DFT results

DFT-r2SCAN gives Ca3Mg3CuTl2 [No. 189] a calculated Eg of 0.00 eV.

DFT-HSE06 predicts that Li2MgI4 [I-42m] has a calculated Eg of 4.97 eV.

Experiment gives Cu2SiS3 (Cc) a band gap of 2.56 eV (powder). DFT-HSE06 gives Cu2SiS3 [No. 44] a calculated Eg of 1.22 eV.

DFT (LDA) predicts that YPbAsI2 [No. 187] has a calculated Eg of 0.62 eV.

mBJ predicts that KLiSe [No. 129] (under biaxial strain of +1.5% in the (110) plane) has a calculated Eg of 4.39 eV.

In experiments on AlAs (F-43m), the band gap is 2.15 eV (zincblende, 298 K). GW (G₀W₀@PBE) gives zinc-blende aluminum arsenide [No. 216] a calculated Eg of 2.04 eV.

r2SCAN+rVV10 predicts that NaBaN [No. 2] has a calculated Eg of 0.00 eV.

DFT-r2SCAN gives NbMoSiC [No. 187] (lattice parameters set to NbMoAlC values) a calculated Eg of 0.00 eV.

When unstrained RbBr (NaCl structure, Fm-3m) is measured, the band gap is 7.51 eV. GW (G₀W₀@PBE) predicts that RbBr [Pm-3m] (+4.5% shear strain between [001] and [110]) has a calculated Eg of 6.89 eV.

DFT-HSE06 predicts that TbBiTe3 [No. 166] (remark: 4f levels left out) has a calculated Eg of 0.98 eV.

In the lab, LiIO3 (P63) shows a band gap of 4.43 eV (experimental indirect gap at room temperature). PBE0 predicts that hexagonal lithium iodate has a calculated Eg of 5.41 eV.

DFT-HSE06 predicts that TiGeO4 [No. 65] (lattice parameters set to SnGeO4 values) has a calculated Eg of 2.53 eV.